Computed values

We ran r2SCAN on TaNbAs2P2 [Pm] and found that its average volume per atom is 17.1 Å^3/atom.
When FeGeB2O6 [P-1, #2] is calculated with r²SCAN+U, the average volume per atom is 8.9 Å^3/atom.
We ran PBEsol on GaCd2AgSe4 [Cm, #8] and found that its average volume per atom is 26.3 Å^3/atom.
We ran SevenNet-l3i5 (machine-learned potential) on PtSrO3 [R-3, #148] and found that its average volume per atom is 14.5 Å^3/atom.
When TaGaCoS5 [P3m1, #156] is calculated with r²SCAN+rVV10, the average volume per atom is 18.3 Å^3/atom.
We ran SCAN on PbCo2Nb [Fm-3m, #225] and found that its average volume per atom is 15.3 Å^3/atom.
We ran r2SCAN on AgCaSe2 [P4/mmm, #123] and found that its average volume per atom is 23.5 Å^3/atom.
When CuRuHfSc [F-43m, #216] is calculated with r2SCAN, the average volume per atom is 16.7 Å^3/atom.
When GaBiTe [R-3m, #166] is calculated with r²SCAN+rVV10, the average volume per atom is 32.9 Å^3/atom.
We ran rev-vdW-DF2 on HfMgSb [P4/nmm, #129] and found that its average volume per atom is 22.6 Å^3/atom.
When Ti3La4O12 [P-1, #2] is calculated with r2SCAN, the average volume per atom is 14.4 Å^3/atom. Experimentally, Ti3La4O12 (R-3) has a volume of 12.33 Å³/atom (diffraction).
We ran r2SCAN on Al2BiYO6 [R3, #146] and found that its average volume per atom is 10.5 Å^3/atom.
We ran r²SCAN+rVV10 on Cs2SrU3S8 [R3m] and found that its average volume per atom is 35.4 Å^3/atom.
When SrAl3CmO7 [Cmm2, #35] is calculated with r2SCAN, the average volume per atom is 13.3 Å^3/atom.
When Zr5O3 [P-3c1, #165] is calculated with r2SCAN, the average volume per atom is 14.9 Å^3/atom.
We ran LDA on InSbSe2 [C2/m, #12] and found that its average volume per atom is 29.3 Å^3/atom.
We ran MACE-MPA-0 (machine-learned potential) on cubic perovskite TiCdO3 and found that its average volume per atom is 11.8 Å^3/atom. Measurements on it find a volume of 10.55 Å³/atom (diffraction).
We ran rigid-ion Morse (force field) on ZnSr2O3 [Immm, #71] and found that its average volume per atom is 15.0 Å^3/atom.
When In4AsSe3 [I4/mmm, #139] is calculated with r²SCAN+rVV10, the average volume per atom is 24.0 Å^3/atom.
When PtLiBa [P4/nmm, #129] is calculated with LDA, the average volume per atom is 22.9 Å^3/atom.
We ran PBEsol on Rb3CsTeHI [Imm2, #44] and found that its average volume per atom is 41.2 Å^3/atom.
We ran r2SCAN on Mg4Y6AlZn [P2/m] (1 + 1 superlattice) and found that its average volume per atom is 25.9 Å^3/atom.
We ran r2SCAN on Hf2Li6O7 [C2/c, #15] and found that its average volume per atom is 10.2 Å^3/atom.
When MoRb2I5Br [Fmm2, #42] is calculated with r²SCAN+U+rVV10, the average volume per atom is 38.6 Å^3/atom.